{"compound": "sodium niobate (NaNbO3)", "space_group": "Pmc21, no. 26", "method": "HSE06 hybrid DFT", "computed direct band gap [eV]": 3.84, "computed band gap in the presence of spin-orbit coupling [eV]": 3.84, "observed": "optical gap 3.52 eV (orthorhombic, powder, diffuse reflectance Tauc plot), optical gap 3.52 eV (at an unstated temperature, from a diffuse-reflectance Tauc plot, on a powder)"}
{"compound": "Au3 Ga1 Ge4 La2", "space_group": "P-4m2, no. 115", "method": "r2SCAN meta-GGA", "average Bader volume per La atom [Å^3]": 22.7, "average Bader volume per Au atom [Å^3]": 24.2, "average Bader volume per Ga atom [Å^3]": 18.3, "average Bader volume per Ge atom [Å^3]": 18.6}
{"compound": "ordered Hf0.5Ti0.5Nb7", "space_group": "Cmmm, no. 65", "method": "r2SCAN meta-GGA", "worst-axis resistivity scaling figure of merit ρ0 × λ [×10⁻¹⁶ Ω m²]": 8.61}
{"compound": "Mn1 O10 P2 V2", "space_group": "P21/c, no. 14", "method": "r2SCAN+U", "elastic stiffness C11 [GPa]": 263, "elastic stiffness C12 [GPa]": 71.4, "elastic stiffness C13 [GPa]": 65.2, "elastic stiffness C22 [GPa]": 162, "elastic stiffness C23 [GPa]": 66.7, "elastic stiffness C33 [GPa]": 104}
{"compound": "zirconium molybdate (ZrMo2O8)", "space_group": "C2/m, no. 12", "system": "electrons", "method": "r2SCAN+SOC", "600 K Seebeck coefficient when doped to 1e+18 carriers per cubic centimeter [uV/K]": -648, "600 K Seebeck coefficient when doped to 1e+19 carriers per cubic centimeter [uV/K]": -451, "600 K Seebeck coefficient when doped to 1e+20 carriers per cubic centimeter [uV/K]": -262, "600 K Seebeck coefficient when doped to 1e+21 carriers per cubic centimeter [uV/K]": -118}
{"compound": "β-magnesium arsenide", "method": "r2SCAN meta-GGA", "energy above the convex hull [meV per atom]": 31, "energy of cohesion [eV/atom]": 2.94, "ρ [g/cm^3]": 3.49, "observed": "Mg3As2 (phase not stated): density 3.15 g/cm³ (298 K)"}
{"compound": "In1 Sn2 Te3", "space_group": "P-3m1, no. 164", "system": "(11-20) surface, film thickness 8.8 Å", "method": "HSE06 hybrid DFT", "surface electron affinity [eV]": 4.2}
{"compound": "Br6 Mn2 Sn1", "space_group": "C2/m, no. 12", "method": "r2SCAN+U+rVV10", "Mn-site μ_spin magnitude (incl. SOC) [μB]": 4.57}
{"compound": "Pd1 Pt2 Sc4 Zn1", "space_group": "R-3m, no. 166", "method": "r2SCAN meta-GGA", "phonon cutoff energy [meV]": 35}
{"compound": "Co1 Ir3 Si4 Y2", "space_group": "P-4m2, no. 115", "method": "r2SCAN meta-GGA", "interband part of Im ε(ω) at a photon energy of 3 eV": 9.6, "interband part of Im ε(ω) at a photon energy of 5 eV": 7.4}
{"compound": "benzene chromium tricarbonyl (C9H6CrO3)", "space_group": "P21/m, no. 11", "system": "hydrogen vacancy defect (v_H), Wyckoff position 4f (0.47, 0.14, 0.86), chemical potentials set by the host's decomposition products", "method": "r2SCAN+rVV10 with HSE06 band edges", "remark": "further charges may be stable", "midgap formation energy [eV]": 2.36}
{"compound": "Ba3Au3In8", "space_group": "Immm", "method": "r2SCAN meta-GGA", "volume-normalized absorption cross section of a small nanosphere in water (400–700 nm) [μm²/μm³]": 15, "volume-normalized absorption cross section of a small nanosphere in water (700–1350 nm) [μm²/μm³]": 4.4}